Calculated properties

| Formula | Space group | System | Functional | Result | measured |
|---|---|---|---|---|---|
| hexagonal VSi₂ | - | - | r2SCAN meta-GGA | E_f -0.5 eV/atom | formation enthalpy = -30 kcal/mol, or -0.434 eV/atom (298 K) |
| LiMg4Sb3 | R-3m | - | r2SCAN meta-GGA | m_h* along the heaviest direction 1.38 m_0; m*_DOS,h 0.66 m_0; splitting between the top two valence bands at the VBM 0.17 eV; minimum splitting between the top two valence bands near the VBM 0.09 eV; n-type Fermi surface complexity factor N_v*K* 6.3 | - |
| tetragonal NiZn | - | - | r2SCAN meta-GGA | shear modulus G 70 GPa; elastic modulus (E) 186 GPa | - |
| body-centered cubic Nb | - | at 2 GPa | GFN1-xTB (tight binding) | V/N 19 A^3/atom | Nb (Im-3m) at ambient pressure: volume = 18.07 Å³/atom (diffraction) |
| Ga₂PSb | P4̄m2 | - | revTPSS | V/N 24 A^3/atom | - |
| Ta₃W₃Al₂ | R32 | - | r2SCAN meta-GGA | lowest optical-branch frequency at the BZ center (negative for an imaginary mode) 57.78 cm^-1 | - |
| Rb₂NiP₂ | Cmcm | - | HSE06 hybrid DFT | calculated VBM–CBM gap 1.9 eV | - |
| Pb₃O₄ | C2/m | - | HSE06 hybrid DFT | calculated VBM–CBM gap 2.1 eV | Pb3O4 (red lead, P42/mbc): band gap = 2.25 eV |
| NaLaOsH₆ | P3m1 | - | r²SCAN with spin-orbit coupling | r²SCAN spin-splitting energy ΔE at the CBM 11 meV; r²SCAN spin-splitting energy ΔE at the VBM 1 meV; valley splitting Δ_v of the valence band edge at the r²SCAN level 1 meV | - |
| Rb₂V₄O₁₁ | P2 | - | r2SCAN meta-GGA | mass density 3.36 g/cc; cohesive energy (E_coh) 5.55 eV/atom | - |
| WS₂ | P6₃/mmc | +2% [112̄0] uniaxial strain, lateral dimensions fixed | PBE+D3(BJ) | lowest optical-branch frequency at the BZ center (negative for an imaginary mode) 27.41 cm^-1 | - |
| GdBeGa | P6̄m2 | - | r2SCAN meta-GGA | largest atomic magnetic moment 7.25 μ_B; μ_0M_s 1.61 T; absolute spin polarisation at the Fermi level 29 %; energy of the lowest non-ferromagnetic order relative to the ferromagnetic state 72 meV per magnetic atom | - |